Simulation summary

Compound; Space group; Case; Functional; Result; experimental value
cubic V3Si; -; -; PET-OMAD-S (machine-learned potential); "lowest zone-center optical phonon frequency (negative if imaginary) 188.2 cm⁻¹; mean linear thermal expansivity at 300 K 8.454 ppm/K; mean Gruneisen parameter ⟨γ⟩ (300 K) 1.627; constant-pressure heat capacity (Cp) at 300 K 89.68 J/(mol K); entropy at 298.15 K 93.84 J/(mol K)"; linear thermal expansion coefficient = 8 10⁻⁶/K (A15, Cr3Si type), heat capacity = 91.38 J/(mol K) (polycrystal, 298.15 K, about 99% pure, 1% V5Si3), standard entropy = 97.9 J/(mol K) (cubic, 298 K)
defect chalcopyrite Ga2HgS4; I-4; -; DFT (PBEsol); "lowest zone-center optical phonon frequency (negative if imaginary) 59.34 cm⁻¹; mean linear thermal expansivity at 300 K 8.716 ppm/K; mean Gruneisen parameter ⟨γ⟩ (300 K) 0.636; constant-pressure heat capacity (Cp) at 300 K 158.69 J/(mol K); entropy at 298.15 K 225.40 J/(mol K)"; -
InNaO2; R-3m; -; DFT-LDA; "lowest zone-center optical phonon frequency (negative if imaginary) 156.9 cm⁻¹; mean linear thermal expansivity at 300 K 13.05 ppm/K; linear thermal expansivity normal to the c-axis at 300 K 9.432 ppm/K; linear thermal expansion coefficient parallel to the c axis at 300 K 20.29 ppm/K; mean Gruneisen parameter ⟨γ⟩ (300 K) 1.440; constant-pressure heat capacity (Cp) at 300 K 84.36 J/(mol K)"; -
Hg2Pd; P4/mmm; -; DFT (PBEsol); "lowest zone-center optical phonon frequency (negative if imaginary) 47.34 cm⁻¹; mean linear thermal expansivity at 300 K 11.69 ppm/K; linear thermal expansivity normal to the c-axis at 300 K 15.72 ppm/K; linear thermal expansion coefficient parallel to the c axis at 300 K 3.637 ppm/K; mean Gruneisen parameter ⟨γ⟩ (300 K) 1.573; constant-pressure heat capacity (Cp) at 300 K 75.24 J/(mol K)"; -
w-BN; P6_3mc; external pressure of 8 GPa; DFT (PBEsol); "lowest zone-center optical phonon frequency (negative if imaginary) 469.5 cm⁻¹; mean linear thermal expansivity at 300 K 1.446 ppm/K; linear thermal expansivity normal to the c-axis at 300 K 1.436 ppm/K; linear thermal expansion coefficient parallel to the c axis at 300 K 1.466 ppm/K; mean Gruneisen parameter ⟨γ⟩ (300 K) 0.794; constant-pressure heat capacity (Cp) at 300 K 15.806 J/(mol K)"; BN (wurtzite, P63mc) at ambient pressure: linear thermal expansion coefficient = 2.7 10⁻⁶/K (296 K), linear thermal expansion coefficient = 2.3 10⁻⁶/K (in the basal plane, 300 K), linear thermal expansion coefficient = 2.6 10⁻⁶/K (along c, 300 K), heat capacity = 16.63 J/(mol K) (298 K)
ZnBeS2; R3m; -; PET-OMAD-S (machine-learned potential); "lowest zone-center optical phonon frequency (negative if imaginary) 108.8 cm⁻¹; mean linear thermal expansivity at 300 K 6.423 ppm/K; linear thermal expansivity normal to the c-axis at 300 K 6.998 ppm/K; linear thermal expansion coefficient parallel to the c axis at 300 K 5.274 ppm/K; mean Gruneisen parameter ⟨γ⟩ (300 K) 0.782; constant-pressure heat capacity (Cp) at 300 K 82.80 J/(mol K)"; -
Ti; P6/mmm; external pressure of 3 GPa; DFT (PBEsol); "lowest zone-center optical phonon frequency (negative if imaginary) 140.5 cm⁻¹; mean linear thermal expansivity at 300 K 7.488 ppm/K; linear thermal expansivity normal to the c-axis at 300 K 9.541 ppm/K; linear thermal expansion coefficient parallel to the c axis at 300 K 3.381 ppm/K; mean Gruneisen parameter ⟨γ⟩ (300 K) 1.181; constant-pressure heat capacity (Cp) at 300 K 23.99 J/(mol K)"; "Ti (P6/mmm) at ambient pressure: linear thermal expansion coefficient = 8.36 10⁻⁶/K (polycrystal, 300 K, X-ray diffraction), linear thermal expansion coefficient = 8.44 10⁻⁶/K (polycrystal, in the basal plane, 300 K, X-ray diffraction), linear thermal expansion coefficient = 8.25 10⁻⁶/K (polycrystal, along c, 300 K, X-ray diffraction); Ti (P63/mmc) at ambient pressure: Grüneisen parameter = 1.18 (at normal volume (V/V0 = 1)), heat capacity = 24.8 J/(mol K)"
Heusler YCu2In; Fm-3m; -; PET-OMAD-S (machine-learned potential); "lowest zone-center optical phonon frequency (negative if imaginary) 107.8 cm⁻¹; mean linear thermal expansivity at 300 K 17.36 ppm/K; mean Gruneisen parameter ⟨γ⟩ (300 K) 2.051; constant-pressure heat capacity (Cp) at 300 K 99.64 J/(mol K); entropy at 298.15 K 160.96 J/(mol K)"; -
hexagonal VB2; -; -; DFT (PBEsol); "lowest zone-center optical phonon frequency (negative if imaginary) 485.1 cm⁻¹; mean linear thermal expansivity at 300 K 5.377 ppm/K; linear thermal expansivity normal to the c-axis at 300 K 3.418 ppm/K; linear thermal expansion coefficient parallel to the c axis at 300 K 9.293 ppm/K; mean Gruneisen parameter ⟨γ⟩ (300 K) 1.465; constant-pressure heat capacity (Cp) at 300 K 45.57 J/(mol K)"; linear thermal expansion coefficient = 7.6 10⁻⁶/K (300 to 1300 K), linear thermal expansion coefficient = 4.7 10⁻⁶/K (in the basal plane, 300 K, high-temperature X-ray powder diffraction), heat capacity = 46.98 J/(mol K) (AlB2 type)
wurtzite AlN; P63mc; at 15 GPa; PET-OMAD-S (machine-learned potential); "lowest zone-center optical phonon frequency (negative if imaginary) 217.6 cm⁻¹; mean linear thermal expansivity at 300 K 1.347 ppm/K; linear thermal expansivity normal to the c-axis at 300 K 2.222 ppm/K; linear thermal expansion coefficient parallel to the c axis at 300 K -0.405 ppm/K; mean Gruneisen parameter ⟨γ⟩ (300 K) 0.419; constant-pressure heat capacity (Cp) at 300 K 28.84 J/(mol K)"; "AlN (P63mc) at ambient pressure: linear thermal expansion coefficient = 2.56 10⁻⁶/K (295 K, compiled room-temperature measurements); AlN (hexagonal, P63mc) at ambient pressure: linear thermal expansion coefficient = 5.27 10⁻⁶/K (in the basal plane, 293 to 1073 K), linear thermal expansion coefficient = 4.2 10⁻⁶/K (along c); AlN (wurtzite, P63mc) at ambient pressure: heat capacity = 29.8 J/(mol K)"
AgLaSb2; P4/nmm; -; DFT (PBEsol); "lowest zone-center optical phonon frequency (negative if imaginary) 54.46 cm⁻¹; mean linear thermal expansivity at 300 K 13.64 ppm/K; mean Gruneisen parameter ⟨γ⟩ (300 K) 1.763; constant-pressure heat capacity (Cp) at 300 K 100.40 J/(mol K); entropy at 298.15 K 176.56 J/(mol K)"; linear thermal expansion coefficient = 15 10⁻⁶/K (single crystal, 300 K, capacitive dilatometry of Bud'ko et al.)
PtGa; P213; -; DFT (PBEsol); "lowest zone-center optical phonon frequency (negative if imaginary) 73.49 cm⁻¹; mean linear thermal expansivity at 300 K 12.09 ppm/K; mean Gruneisen parameter ⟨γ⟩ (300 K) 2.615; constant-pressure heat capacity (Cp) at 300 K 49.56 J/(mol K); entropy at 298.15 K 77.18 J/(mol K)"; -
TaAs; I4_1md; -; DFT (PBEsol); "lowest zone-center optical phonon frequency (negative if imaginary) 125.3 cm⁻¹; mean linear thermal expansivity at 300 K 5.998 ppm/K; mean Gruneisen parameter ⟨γ⟩ (300 K) 1.513; constant-pressure heat capacity (Cp) at 300 K 46.70 J/(mol K); entropy at 298.15 K 60.24 J/(mol K)"; -
frankdicksonite (BaF2); -; -; PET-OMAD-S (machine-learned potential); "lowest zone-center optical phonon frequency (negative if imaginary) 174.5 cm⁻¹; mean linear thermal expansivity at 300 K 20.82 ppm/K; mean Gruneisen parameter ⟨γ⟩ (300 K) 1.919; constant-pressure heat capacity (Cp) at 300 K 72.60 J/(mol K); entropy at 298.15 K 98.97 J/(mol K)"; Grüneisen parameter = 1.57 (CaF2 structure, thermodynamic), heat capacity = 72.2 J/(mol K) (298 K), standard entropy = 96.4 J/(mol K) (298 K)
L10 ZnPt; -; external pressure of 5 GPa; PET-OMAD-S (machine-learned potential); "lowest zone-center optical phonon frequency (negative if imaginary) 168.5 cm⁻¹; mean linear thermal expansivity at 300 K 10.99 ppm/K; mean Gruneisen parameter ⟨γ⟩ (300 K) 2.402; constant-pressure heat capacity (Cp) at 300 K 48.78 J/(mol K); entropy at 298.15 K 72.76 J/(mol K)"; -
CdBeSeTe; Pmm2; -; PET-OMAD-S (machine-learned potential); "lowest zone-center optical phonon frequency (negative if imaginary) 64.31 cm⁻¹; mean linear thermal expansivity at 300 K 7.946 ppm/K; mean Gruneisen parameter ⟨γ⟩ (300 K) 0.864; constant-pressure heat capacity (Cp) at 300 K 91.08 J/(mol K); entropy at 298.15 K 139.64 J/(mol K)"; -
ordered Cd0.5Zn0.5Te; P3m1; -; DFT (PBEsol); "lowest zone-center optical phonon frequency (negative if imaginary) 30.87 cm⁻¹; mean linear thermal expansivity at 300 K 6.471 ppm/K; linear thermal expansivity normal to the c-axis at 300 K 6.819 ppm/K; linear thermal expansion coefficient parallel to the c axis at 300 K 5.774 ppm/K; mean Gruneisen parameter ⟨γ⟩ (300 K) 0.665; constant-pressure heat capacity (Cp) at 300 K 48.64 J/(mol K)"; -
IrRu; P-3m1; -; PET-OMAD-S (machine-learned potential); "lowest zone-center optical phonon frequency (negative if imaginary) 105.1 cm⁻¹; mean linear thermal expansivity at 300 K 7.016 ppm/K; linear thermal expansivity normal to the c-axis at 300 K 6.773 ppm/K; linear thermal expansion coefficient parallel to the c axis at 300 K 7.501 ppm/K; mean Gruneisen parameter ⟨γ⟩ (300 K) 2.573; constant-pressure heat capacity (Cp) at 300 K 47.52 J/(mol K)"; -
ordered Hg0.5Zn0.5S; P3m1; -; PET-OMAD-S (machine-learned potential); "lowest zone-center optical phonon frequency (negative if imaginary) 40.01 cm⁻¹; mean linear thermal expansivity at 300 K 4.136 ppm/K; linear thermal expansivity normal to the c-axis at 300 K 4.380 ppm/K; linear thermal expansion coefficient parallel to the c axis at 300 K 3.648 ppm/K; mean Gruneisen parameter ⟨γ⟩ (300 K) 0.460; constant-pressure heat capacity (Cp) at 300 K 46.26 J/(mol K)"; -
tetragonal BaO2; I4/mmm; -; DFT (PBEsol); "lowest zone-center optical phonon frequency (negative if imaginary) 162.8 cm⁻¹; mean linear thermal expansivity at 300 K 26.82 ppm/K; linear thermal expansivity normal to the c-axis at 300 K 36.67 ppm/K; mean Gruneisen parameter ⟨γ⟩ (300 K) 2.867; constant-pressure heat capacity (Cp) at 300 K 69.30 J/(mol K); entropy at 298.15 K 91.50 J/(mol K)"; heat capacity = 16.1 cal/(mol K) (298.15 K), standard entropy = 93.1 J/(mol K) (298 K)
BeHgS2; R3m; -; DFT (PBEsol); "lowest zone-center optical phonon frequency (negative if imaginary) 57.32 cm⁻¹; mean linear thermal expansivity at 300 K 6.480 ppm/K; linear thermal expansivity normal to the c-axis at 300 K 9.830 ppm/K; linear thermal expansion coefficient parallel to the c axis at 300 K -0.222 ppm/K; mean Gruneisen parameter ⟨γ⟩ (300 K) 0.703; constant-pressure heat capacity (Cp) at 300 K 86.52 J/(mol K)"; -
ZrGeO4; I41/a; -; DFT (PBEsol); "lowest zone-center optical phonon frequency (negative if imaginary) 160.3 cm⁻¹; mean linear thermal expansivity at 300 K 4.434 ppm/K; mean Gruneisen parameter ⟨γ⟩ (300 K) 1.021; constant-pressure heat capacity (Cp) at 300 K 108.90 J/(mol K); entropy at 298.15 K 96.48 J/(mol K)"; -
Al2Cu; Cmcm; -; PET-OMAD-S (machine-learned potential); "lowest zone-center optical phonon frequency (negative if imaginary) 83.62 cm⁻¹; mean linear thermal expansivity at 300 K 22.32 ppm/K; mean Gruneisen parameter ⟨γ⟩ (300 K) 2.419; constant-pressure heat capacity (Cp) at 300 K 72.21 J/(mol K); entropy at 298.15 K 94.44 J/(mol K)"; Al2Cu (I4/mcm): linear thermal expansion coefficient = 16.1 10⁻⁶/K, heat capacity = 73.56 J/(mol K) (290 to 373 K, mean over 17-100 C)
Al2GaN3; I-4m2; -; PET-OMAD-S (machine-learned potential); "lowest zone-center optical phonon frequency (negative if imaginary) 203.8 cm⁻¹; mean linear thermal expansivity at 300 K 3.500 ppm/K; mean Gruneisen parameter ⟨γ⟩ (300 K) 0.797; constant-pressure heat capacity (Cp) at 300 K 97.80 J/(mol K); entropy at 298.15 K 76.02 J/(mol K)"; -
wolframite InTaO4; P2/c; -; DFT (PBEsol); "lowest zone-center optical phonon frequency (negative if imaginary) 106.2 cm⁻¹; mean linear thermal expansivity at 300 K 3.899 ppm/K; mean Gruneisen parameter ⟨γ⟩ (300 K) 0.809; constant-pressure heat capacity (Cp) at 300 K 114.66 J/(mol K); entropy at 298.15 K 117.84 J/(mol K)"; -
ordered Zr0.5Ti0.5O2; I4_1/amd; -; DFT (PBEsol); "lowest zone-center optical phonon frequency (negative if imaginary) 103.2 cm⁻¹; mean linear thermal expansivity at 300 K 2.848 ppm/K; mean Gruneisen parameter ⟨γ⟩ (300 K) 0.667; constant-pressure heat capacity (Cp) at 300 K 56.55 J/(mol K); entropy at 298.15 K 57.96 J/(mol K)"; ZrTiO4 (Pbcn): linear thermal expansion coefficient = 7.5 10⁻⁶/K (300 K), heat capacity = 114 J/(mol K) (298 K), standard entropy = 116.7 J/(mol K) (298 K)
Bi2Sr2Ca; P-3m1; -; PET-OMAD-S (machine-learned potential); "lowest zone-center optical phonon frequency (negative if imaginary) 53.12 cm⁻¹; mean linear thermal expansivity at 300 K 14.23 ppm/K; linear thermal expansivity normal to the c-axis at 300 K 23.95 ppm/K; linear thermal expansion coefficient parallel to the c axis at 300 K -5.215 ppm/K; mean Gruneisen parameter ⟨γ⟩ (300 K) 1.149; constant-pressure heat capacity (Cp) at 300 K 124.30 J/(mol K)"; -
fluorite-type NbH2; Fm-3m; -; DFT-LDA; "lowest zone-center optical phonon frequency (negative if imaginary) 1136 cm⁻¹; mean linear thermal expansivity at 300 K 4.097 ppm/K; mean Gruneisen parameter ⟨γ⟩ (300 K) 1.184; constant-pressure heat capacity (Cp) at 300 K 28.518 J/(mol K); entropy at 298.15 K 33.48 J/(mol K)"; -
half-Heusler ScPdSb; F-43m; -; PET-OMAD-S (machine-learned potential); "lowest zone-center optical phonon frequency (negative if imaginary) 166.4 cm⁻¹; mean linear thermal expansivity at 300 K 10.02 ppm/K; mean Gruneisen parameter ⟨γ⟩ (300 K) 1.612; constant-pressure heat capacity (Cp) at 300 K 72.06 J/(mol K); entropy at 298.15 K 103.77 J/(mol K)"; -
ScInN2; P3m1; -; PET-OMAD-S (machine-learned potential); "lowest zone-center optical phonon frequency (negative if imaginary) 115.3 cm⁻¹; mean linear thermal expansivity at 300 K 2.873 ppm/K; mean Gruneisen parameter ⟨γ⟩ (300 K) 0.554; constant-pressure heat capacity (Cp) at 300 K 76.80 J/(mol K); entropy at 298.15 K 80.92 J/(mol K)"; -
CaNi2Si2; I4/mmm; -; PET-OMAD-S (machine-learned potential); "lowest zone-center optical phonon frequency (negative if imaginary) 135.7 cm⁻¹; mean linear thermal expansivity at 300 K 13.56 ppm/K; mean Gruneisen parameter ⟨γ⟩ (300 K) 1.766; constant-pressure heat capacity (Cp) at 300 K 113.55 J/(mol K); entropy at 298.15 K 131.55 J/(mol K)"; -
L12 Ir3Zr; -; -; PET-OMAD-S (machine-learned potential); "lowest zone-center optical phonon frequency (negative if imaginary) 137.8 cm⁻¹; mean linear thermal expansivity at 300 K 7.088 ppm/K; mean Gruneisen parameter ⟨γ⟩ (300 K) 2.143; constant-pressure heat capacity (Cp) at 300 K 96.64 J/(mol K); entropy at 298.15 K 139.60 J/(mol K)"; -